Computed values

With r2SCAN, we obtain for Br<sub>6</sub>GeLi<sub>2</sub>Mg (R3) a r2SCAN gap without SOC of 3.63 eV.
With r2SCAN, we obtain for C<sub>16</sub>H<sub>12</sub>BrClO<sub>2</sub>S (P-1) a r2SCAN gap without SOC of 3.38 eV.
With r2SCAN, we obtain for HfPt<sub>4</sub>Sb<sub>4</sub>Zr<sub>2</sub> (I-42m) a r2SCAN gap without SOC of 1.06 eV.
With r2SCAN, we obtain for BiFr<sub>2</sub>SbSr<sub>2</sub> (P4mm) a r2SCAN gap without SOC of 1.22 eV.
With r2SCAN, we obtain for Zn3N2 (Ia-3) a r2SCAN gap without SOC of 0.12 eV. In the lab, Zn3N2 (Ia-3) shows an optical gap of 1.25 eV (film, optical transmission).
Calculations on HScSe (P-6m2) with r2SCAN yield a r2SCAN gap without SOC of 1.07 eV.
With r2SCAN, we obtain for PbS<sub>2</sub> (lead disulfide) (Pnnm) a r2SCAN gap without SOC of 0.66 eV.
Calculations on kyanite (Al<sub>2</sub>O<sub>5</sub>Si) (P-1) with r2SCAN yield a r2SCAN gap without SOC of 6.63 eV. When Al2O5Si (P-1) is measured, the band gap is 9.4 eV (kyanite, 300 K, normal-incidence specular reflectance).
Calculations on Ag<sub>2</sub>STe<sub>3</sub> (Cc) with r2SCAN yield a r2SCAN gap without SOC of 0.07 eV.
With r2SCAN, we obtain for Br<sub>5</sub>IIn<sub>6</sub> (C2/m) a r2SCAN gap without SOC of 0.90 eV.
Calculations on K3Al2As3 (P21/m) with r2SCAN yield a r2SCAN gap without SOC of 1.87 eV.
Calculations on Pb<sub>5</sub>Zr<sub>3</sub>Ti<sub>2</sub>O<sub>15</sub> (PZT 60/40) (R3m) with r2SCAN yield a r2SCAN gap without SOC of 3.08 eV.
Calculations on C<sub>11</sub>H<sub>15</sub>ClN<sub>4</sub> (P2<sub>1</sub>) with r2SCAN yield a r2SCAN gap without SOC of 4.43 eV.
With r2SCAN, we obtain for Y4Se7S (P1) a r2SCAN gap without SOC of 0.16 eV.
With r2SCAN, we obtain for Be<sub>2</sub>Cl<sub>8</sub>CsSb (R-3) a r2SCAN gap without SOC of 3.64 eV.
Calculations on Mg<sub>9</sub>Si<sub>5</sub> (R-3c) with r2SCAN yield a r2SCAN gap without SOC of 0.35 eV.